Computed values

Calculations on NbMoAs2 in Pc (2 + 2 superlattice) with HSE12 yield a calculated bandgap of 0.00 eV. With HSE12s, we obtain for orthorhombic Sn2Se3Te in Pmn21, #31 a calculated bandgap of 0.29 eV. With DFT-HSE06, we obtain for 4H-Ge in P63/mmc, #194 a calculated bandgap of 0.57 eV. With DFT-HSE06, we obtain for tetragonal CuCd2AlSe4 in I-4, #82 a calculated bandgap of 1.64 eV. Calculations on Sc2GeO5 in C2/c with DFT-HSE06 yield a calculated bandgap of 6.21 eV. With HSE12, we obtain for ZnCl2 in I-42d a calculated bandgap of 6.10 eV. Calculations on monoclinic Na3Cu2SbO6 in C2/m, #12 with DFT-HSE06 yield a calculated bandgap of 3.89 eV. With DFT-HSE06, we obtain for tetragonal LaIrPdSb2 in P4/nmm, #129 a calculated bandgap of 0.00 eV. Calculations on ZnMoO4 in P-1 with GW (G0W0 from r²SCAN) yield a calculated bandgap of 5.93 eV. As measured, ZnMoO4 (P-1) has an optical gap of 3.96 eV (roughly, as the cut-off of a 2 mm thickness, at an unstated temperature, by optical transmission, on a single crystal). Calculations on orthorhombic Na3PS4 in Pmn21, #31 (lattice fixed to that of Ag3PS4) with DFT-PBEsol yield a calculated bandgap of 2.28 eV. In the lab, unstrained Na3PS4 (P-421c) shows a band gap of 4.05 eV (powder, UV-vis diffuse reflectance). Calculations on monoclinic Cr2TiSe4 in Cm, #8 with DFT-HSE06 yield a calculated bandgap of 0.00 eV. With DFT-HSE06, we obtain for tetragonal MgRuGe in I4mm, #107 a calculated bandgap of 0.00 eV. With DFT-HSE06, we obtain for Ti2IrRhSb2 in P-4m2 a calculated bandgap of 1.64 eV. Calculations on triclinic CsTaOI3Br in P1, #1 with HSE06+D3(BJ) yield a calculated bandgap of 1.88 eV. Calculations on orthorhombic Ga2Al2N3Sb in Amm2, #38 with DFT-HSE06 yield a calculated bandgap of 0.00 eV. Calculations on triclinic C18H4F4N4S4 in P-1, #2 with r²SCAN+D3(BJ) yield a calculated bandgap of 1.29 eV.